DFT results

We ran HSE06 with spin–orbit coupling on holes in SrGa2Te4 (I422) and found that its maximum S²σ/τ at room temperature is 5.6 ×10¹⁰ W/(m K² s), its maximum S²σ/τ at 600 K is 17 ×10¹⁰ W/(m K² s) and its maximum S²σ/τ at 900 K is 30 ×10¹⁰ W/(m K² s). When half-Heusler ZrPtSn is calculated with r2SCAN, the K0 is 146 GPa. When monoclinic SrScO(AsO4) (C2/c) is calculated with r2SCAN, the mean Sr on-site force constant is 117 N/m, the mean Sc on-site force constant is 250 N/m, the mean As on-site force constant is 780 N/m and the mean O on-site force constant is 238 N/m. We ran PBEsol on orthorhombic VAu2 (Immm) and found that its electrical resistivity at 300 K is 40.0 μΩ·cm. When orthorhombic La2CuAlS5 (Cmc21) (at 600 kelvin) is calculated with r2SCAN, the phonon frequency below which 50% of the heat is carried for a grain size of 100 nm is 60 1/cm and the phonon frequency below which 90% of the heat is carried for a grain size of 100 nm is 179 1/cm. When Pm-3m PrMg(111) on R-3c GaF3(0001) is calculated with r²SCAN+rVV10 (remark: this method failed a lab check: work of separation), the work of separation per unit area is 3.39 J m⁻². When tetragonal Sr3SiO5 (110) on top of trirutile-type MgTa2O6 (101) is calculated with r²SCAN+rVV10 with HSE06 band edges, the valence-band edge of Sr3SiO5 above that of MgTa2O6 is 0.835 eV and the conduction-band edge of Sr3SiO5 above that of MgTa2O6 is 2.00 eV. When monoclinic LiO2Cl (C2/c) is calculated with r2SCAN, the lowest ω_opt(Γ) (< 0 if imaginary) is 103.8 1/cm, the mean electronic dielectric constant ε∞ is 2.974 and the n_avg (long-wavelength limit, mean over directions) is 1.724. When monoclinic C14H20FNOS (P21) is calculated with r²SCAN+rVV10, the abs(CQ) for N is 5.79 MHz, the highest N NQR frequency is 4.44 MHz, the S-site Vzz is -20.3 ×10²¹ V/m², the asymmetry parameter of the electric field gradient at S is 0.45, the abs(CQ) for S is 34.0 MHz and the highest S NQR frequency is 17.6 MHz. When monoclinic BaSr2CaTe4 (P2/m) (at 600 kelvin) is calculated with r²SCAN+rVV10, the grain-interior phonon thermal conductivity parallel to a at 100 nm grain size is 1.6 W/m-K, the κL along b in a single 100 nm grain is 1.8 W/m-K and the phonon thermal conductivity in the c direction inside one 100 nm grain is 1.6 W/m-K. When Hf4MoAu3 (P4/mmm) is calculated with r2SCAN, the Mo-site Vzz is 13.3 ×10²¹ V/m², the asymmetry parameter of the electric field gradient at Mo is 0.00, the abs(CQ) for Mo is 7.09 MHz and the highest Mo NQR frequency is 2.13 MHz. We ran r2SCAN on Heusler-type trimanganese silicide and found that its volume is 11.2 Å³/atom. Experiment gives it a volume of 11.67 Å³/atom (diffraction). We ran r2SCAN on tetragonal La2NbO4 (I-4m2) and found that its formation energy per atom is -3.19 eV per atom. We ran HSEsol on triclinic Hf4Co2SnSb (P-1) (remark: doubtful: it includes the strain energy of another functional's geometry) and found that its E_mix (ref. Hf2CoSn and Hf2CoSb, both P21/m) is 1.369 meV/atom. We ran r²SCAN shifted to the HSE06 gap on trigonal KAl(SeO4)2 (P-3) and found that its static refractive index n(0) is 1.65, its high-frequency dielectric constant ε∞ is 2.73, its refractive index at a wavelength of 589 nm is 1.67, its optical anisotropy Δn in the long-wavelength limit is 0.010, its birefringence at 589 nm is 0.011 and its Abbe number is 56. When rhombohedral MgSc2SiS6 (R-3) is calculated with PBEsol, the formation energy per atom is -1.35 eV per atom.